{"formula": "YRhO3", "sg": "Pnma", "xc": "HSE06", "calculated band gap [eV]": 2.68}
{"formula": "C12H36Cl12O6S6Tc3", "sg": "#2", "xc": "DD-RSH-CAM", "calculated band gap [eV]": 5.66}
{"formula": "wurtzite MgTe", "sg": "P63mc", "xc": "HSE06", "calculated band gap [eV]": 3.38, "expt.": "band gap = 3.49 eV (β, wurtzite, direct)"}
{"formula": "Y3Al5S12", "sg": "#230", "xc": "r2SCAN", "calculated band gap [eV]": 2.50}
{"formula": "Nb5Cu", "sg": "#10", "xc": "HISS+SOC", "calculated band gap [eV]": 0.00}
{"formula": "B0.964Ga0.036As", "sg": "#216", "case": "random mixed crystal", "xc": "HSE06", "calculated band gap [eV]": 1.79}
{"formula": "C5H6LiN3O3", "sg": "#14", "xc": "HSE06", "calculated band gap [eV]": 3.61}
{"formula": "ScTa2C2", "sg": "#15", "xc": "r2SCAN", "calculated band gap [eV]": 0.00}
{"formula": "Ta2V", "sg": "#139", "xc": "LDA (VWN)", "calculated band gap [eV]": 0.00}
{"formula": "GeSe2", "sg": "#72", "xc": "GW (G0W0@r2SCAN)", "calculated band gap [eV]": 2.35, "expt.": "GeSe2 (amorphous): optical gap = 2.25 eV"}
{"formula": "HgGeS", "case": "(11-20) film, about 9 Å thick", "xc": "r2SCAN", "calculated band gap [eV]": 0.72}
{"formula": "Ba2LaSbO6", "sg": "#225", "xc": "HSE06", "calculated band gap [eV]": 5.90}
{"formula": "Ti3SnC", "sg": "Pm-3m", "xc": "HSE06", "calculated band gap [eV]": 0.00}
{"formula": "CsK2HgCl5", "sg": "#71", "xc": "HSE06", "calculated band gap [eV]": 3.21}
{"formula": "LaIn8Ga16Al7O48", "sg": "#5", "xc": "r2SCANh", "calculated band gap [eV]": 3.60}
{"formula": "CsTb2Ag3Te5", "sg": "#63", "xc": "HSE06", "remark": "4f levels left out", "calculated band gap [eV]": 1.61}
{"formula": "Ba3Lu2IrO9", "sg": "#164", "xc": "HSE06", "calculated band gap [eV]": 1.82}
{"formula": "La4RuSi5O18", "sg": "P1", "xc": "PBE0", "calculated band gap [eV]": 3.53}
{"formula": "thoreaulite (SnTa2O6)", "xc": "AM05", "calculated band gap [eV]": 2.17}
{"formula": "CsNaMnS3", "sg": "#63", "xc": "HSE06", "calculated band gap [eV]": 0.14}
{"formula": "Zn2Ga2O5", "sg": "#160", "case": "+3% biaxial strain in (10-10), no Poisson relaxation", "xc": "r2SCAN", "calculated band gap [eV]": 1.43}
{"formula": "ZrAu", "sg": "#123", "xc": "r2SCAN", "calculated band gap [eV]": 0.00}
{"formula": "Ga2TeSe", "sg": "P63mc", "case": "start: r²SCAN", "xc": "GW (G0W0@r2SCAN)", "calculated band gap [eV]": 1.53, "expt.": "GaTe0.5Se0.5 (alloy, monoclinic, C2/m): band gap = 1.8 eV (nanostructure, photoluminescence)"}
{"formula": "Zr2Ni9Sn", "sg": "#123", "xc": "r2SCAN", "calculated band gap [eV]": 0.00}